DFT results

formula, space group, system, lab value, functional, remark, result
ordered SnS₁.₂₅Te₀.₇₅, #6, -, -, DFT (LDA), -, density of states within about 0.4 eV of the Fermi energy 0.202 states/eV per atom
lanthanum gadolinium oxide La₃Gd₅O₁₂, #24, -, -, r²SCAN and HSE06, -, electronic part of the relative permittivity (ε_el) 3.74; ionic dielectric constant 12.2; optical index n 1.93; Δn 0.004; optical reflectivity at photon energies below E_g 0.101; electronic contribution to the polarizability 38.1 Å³ per formula unit
amorphous B₅₄N₄₆ (density 2.716 g/cm³), -, -, -, r²SCAN+rVV10, a learned potential made the glass; this method failed its lab check; its conductivities tend to be low, 600 K thermal conductivity by the Allen-Feldman (AF) method 2.83 W m⁻¹ K⁻¹
TiPdIn₂ intermetallic, #63, -, -, DFT-r2SCAN, -, magnetic moment 0.00 μB per atom
actinium cobalt germanide Ac₂CoGe, #160, -, -, r²SCAN+rVV10, -, magnetic moment 0.19 μB per atom
LiMnF₄·H₂O, #62, -, -, r²SCAN+U, -, magnetic moment 0.44 μB per atom
Zn2SSe, Pmc21, -, -, DFT-PBEsol, without LO-TO splitting, top zone-centre optical mode 312 cm^-1
Cu₄MnHgGe₂Te₈, #38, -, -, DFT-HSE06, -, magnetic moment 0.31 μB per atom
Na3Fe3(PO4)4, C2/c, -, -, r²SCAN+U, -, distance between the nearest phosphorus and oxygen atoms 1.50 Å; distance between the nearest iron and oxygen atoms 1.94 Å; distance between the nearest sodium and oxygen atoms 2.31 Å
Zr2TiPd4Sb4, I-42m, -, -, r²SCAN + spin-orbit coupling, "The undoped crystal's own electrons and holes change the coefficient by 10 μV/K or more up to 10¹⁸ per cm³ at 600 K and up to 10¹⁹ at 900 K, and the second set's often at heavier doping and lower temperature too. Those values hang on the gap, and on giving electrons and holes the same relaxation time. HSE06 gives these bands a gap of 0.79 eV", Seebeck coefficient S_a of the undoped material at room temperature 580 uV/K; Seebeck coefficient S_a of the undoped material at 600 K 240 uV/K; Seebeck coefficient S_a of the undoped material at 900 K 113 uV/K; undoped c-axis Seebeck coefficient at room temperature -1279 uV/K; undoped c-axis Seebeck coefficient at 600 K -540 uV/K; undoped c-axis Seebeck coefficient at 900 K -238 uV/K
1L-TeO₂/1L-MgAl₂Se₄, -, -, -, HSE06 with r²SCAN's spin-orbit shift, -, theoretical band gap E_g of MgAl₂Se₄ 2.101 eV; theoretical band gap E_g of TeO₂ 3.665 eV
CdSiN₂, #122, -, -, DD-r²SCANH, -, theoretical electronic band gap 3.47 eV
YCu2Al, R-3m, -, -, DFT-PBEsol, -, compression modulus 80 GPa
thulium iridium oxide TmIrO₄, #13, "(11-1) face, slab: large", -, DFT-r2SCAN, -, *OOH adsorption energy ΔE from r2SCAN 3.15 eV
Na3Pb2US6, C2/m, -, -, DFT-r2SCAN, -, 6s orbital population per Pb atom (occupied states) 1.9; centre of gravity of the occupied Pb 6s states with respect to the top of the valence band -6.34 eV; 6p orbital population per Pb atom (occupied states) 1.5; 6d orbital population per U atom (occupied states) 2.6; 5f orbital population per U atom (occupied states) 2.8; centre of gravity of the occupied U 5f states with respect to the top of the valence band -0.76 eV
CsTaB₂O₆, #31, substitutional Si on the B site, -, r²SCAN with HSE06 band edges, -, photoluminescence linewidth at room temperature for recombination of a valence-band hole with the defect in charge state 0 0.88 eV
VMn₃Ge₂C₂, #156, -, -, PET-OMat-S (machine-learned potential), -, lowest ω_opt(Γ) (< 0 if imaginary) 78.52 cm^-1
Fe₃B₇O₁₃I, #219, -, -, r²SCAN+U, -, theoretical electronic band gap 3.22 eV
CaNiSn₂ intermetallic, #63, "(010) face, Ca termination above 2 Sn", -, DFT-r2SCAN, -, mean tensile surface stress (τ_11 + τ_22)/2 0.6 N/m
cesium copper cadmium chloride Cs₂CuCdCl₆, #139, -, -, r²SCAN+rVV10 shifted to the HSE06 gap, -, long-wavelength limit of the optical refractive index n_∞ 1.89; electronic part of the relative permittivity (ε_el) 3.59; index of refraction n for 589 nm light 2.02; long-wavelength Δn 0.127; birefringence at 589 nm 0.215; direct absorption onset at α = 1 μm⁻¹ 2.53 eV
titanium selenide TiSe₃, #63, -, -, HSE06+D3(BJ), doubtful, theoretical direct band gap 0.637 eV
C₂H₃CuN₄, #14, -, "volume 9.71 Å³/atom (293 K, diffraction)", r²SCAN+rVV10, -, cell volume per atom 9.0 Å³ per atom
TiV2Co9, P4/mmm, -, -, DFT-r2SCAN, -, magnetic moment 0.54 μB per atom
Mo₃Co intermetallic, #223, on the lattice of Mo3Al, -, DFT-PBEsol, -, density of states within about 0.2 eV of the Fermi energy 1.181 states/eV per atom; spin polarization near the Fermi level -25.59 %; maximum spin magnetic moment on a single atom 1.131 μB
As2P, C2/m, -, -, r²SCAN + spin-orbit coupling, -, r2SCAN-calculated gap including spin-orbit effects 1.15 eV
Nb₂OTe₂, #11, -, -, r²SCAN+rVV10, -, volumetric mass density 6.73 g/cm^3; energy relative to the most stable decomposition products 40 meV per atom; E_coh 5.49 eV/atom; DOS at E_F 0.22 per eV per atom
calcium platinum silicide CaPt₃Si₂, #12, -, -, DFT-r2SCAN, -, modulus of elasticity in shear 62.1 GPa; modulus of elasticity 165 GPa; Poisson's ratio σ 0.33; volumetric mass density 11.2 g/cm^3; hydrostatic bulk modulus 155 GPa; universal elastic anisotropy (A_U) 0.33
Ga₇As₃Sb₄, #160, on the lattice of In7As3Sb4, -, r²SCAN0+SOC, "doubtful: the k-mesh, or the interpolation on it, may be too coarse", theoretical electronic band gap 0.38 eV
AgAlSnS4, Imma, 119Sn Mössbauer spectrum, -, DFT-r2SCAN, -, Sn isomer shift δ (vs. CaSnO₃ or SnO₂) 1.19 mm/s; quadrupolar splitting for Sn 0.30 mm/s; principal component of the electric field gradient at the tin site -3.50 ×10²¹ V/m²; Sn quadrupolar asymmetry parameter η_Q 0.51
Ca5Ga2, Ibam, -, -, DFT-r2SCAN, -, orbital-resolved DOS at E_F for Ca 3d (eV⁻¹ per Ca atom) 0.12; orbital-resolved DOS at E_F for Ga 4s (eV⁻¹ per Ga atom) 0.001; orbital-resolved DOS at E_F for Ga 4p (eV⁻¹ per Ga atom) 0.38
Pd₁₂GaSn₃ intermetallic, #123, -, -, DFT-r2SCAN, -, product of resistivity and electron mean free path along the least favourable axis 18.6 ×10⁻¹⁶ Ω m²
Pt(111) (Fm-3m)/Li₂Te(111) (Fm-3m), -, -, -, r²SCAN+rVV10 with HSE06 band edges, this method failed a lab check: a barrier's change between two metals on one substrate, Schottky barrier Φ_n 1.26 eV; Schottky barrier Φ_p 1.66 eV